1. Sr$_2$YMoO$_6$ in P2$_1$/c: r2SCAN+U theoretical band gap 0.90 eV
2. PdPt$_3$B$_2$ in Pm: r²SCAN reflectance (450 nm) 46 %, reflectance (550 nm) 47 %, reflectance (633 nm) 48 %, reflectance (650 nm) 48 %
3. MgCd$_3$Se$_3$Te in P3m1: r²SCAN lowest optical phonon at the zone centre (negative if imaginary) 25.91 cm⁻¹
4. Sr$_2$Sb$_2$O$_2$Te$_3$ in C2/m, holes: r2SCAN+SOC (remark: The undoped crystal's own electrons and holes change the coefficient by 10 μV/K or more up to 10¹⁹ per cm³ at 600 K and up to 10¹⁹ at 900 K, and the second set's often at heavier doping and lower temperature too. Those values hang on the gap, and on giving electrons and holes the same relaxation time. r2SCAN usually makes a gap too narrow. HSE06 gives these bands a gap of 0.53 eV) Seebeck coefficient at 900 K (doping 1e+20 per cm³) 182 μV/K
5. beta-tungsten diphosphide: HSE06+SOC undoped Seebeck coefficient with scattering by density of states (300 K) -1 μV/K, undoped Seebeck coefficient with scattering by density of states (600 K) -34 μV/K, undoped Seebeck coefficient with scattering by density of states (900 K) -54 μV/K
6. Si$_{1-x}$Ge$_x$ (x = 0.875)/Si$_{1-x}$Ge$_x$ (x = 0.125) heterostructure on a (001) Si substrate: HSE06+SOC electron barrier from the first layer into the second -0.299 eV, hole barrier from the first layer into the second 0.786 eV, theoretical first layer's gap 0.534 eV, theoretical second layer's gap 1.022 eV
7. B2 CoGa in Pm-3m, +3.6% uniaxial strain along [001], other dimensions held: r²SCAN (remark: doubtful: the average over energy may be far from the value at the Fermi level itself, and can even change the other way) density of states within about 0.2 eV of the Fermi level 0.576 states/eV per atom
8. Mo$_2$MnV$_2$Co in C2/m: LDA (VWN) (remark: doubtful: it includes the strain energy of another functional's geometry) energy of mixing from Mo2Mn3Co and Mo2V3Co in the R-3m structure -32.58 meV/atom
9. auricupride (Cu$_3$Au): LDA bulk modulus 191 GPa; vs lab value: bulk modulus = 152 GPa
10. Cs$_2$CeUSe$_6$ in Fm-3m: r2SCAN+rVV10 mean Bader basin volume (Cs) 37.2 Å³, mean Bader basin volume (Ce) 19.6 Å³, mean Bader basin volume (U) 18.6 Å³, mean Bader basin volume (Se) 36.2 Å³
11. Ti$_5$Ru in Cmmm, +3% uniaxial strain along [100]: CHGNet 0.3.0 (machine-learned potential) lowest optical phonon at the zone centre (negative if imaginary) -67.03 cm⁻¹
12. vanadium pentoxide in P-1, Ca replacing vanadium (5-fold site), 1 in 8: rVV10 (remark: doubtful: the moment doesn't fit the electron count, so bands are partly filled on this k-mesh) net spin moment of the cell 1.899 μB, largest spin moment on one atom 1.056 μB
13. LiH$_3$N$_3$C$_3$Se$_3$Cl in R3m, at 4 GPa: PET-OMat-S+D3(BJ) (machine-learned potential) volume 15.1 Å³/atom
14. TiVMo$_4$ in P4/mmm: r²SCAN mean Bader basin volume (Ti) 10.3 Å³, mean Bader basin volume (V) 11.0 Å³, mean Bader basin volume (Mo) 17.5 Å³
15. Ti$_6$C$_2$O in P4$_2$/mnm: r²SCAN plasma frequency 3.05 eV, rms Fermi velocity 2.96 ×10⁵ m/s, resistivity times mean free path 16.3 ×10⁻¹⁶ Ω m², lowest plasma frequency 2.75 eV, highest plasma frequency 3.57 eV, resistivity times mean free path along best axis 12.0 ×10⁻¹⁶ Ω m²
16. dichromium carbide in P-3m1: r²SCAN mean Bader basin volume (Cr) 10.5 Å³, mean Bader basin volume (C) 9.4 Å³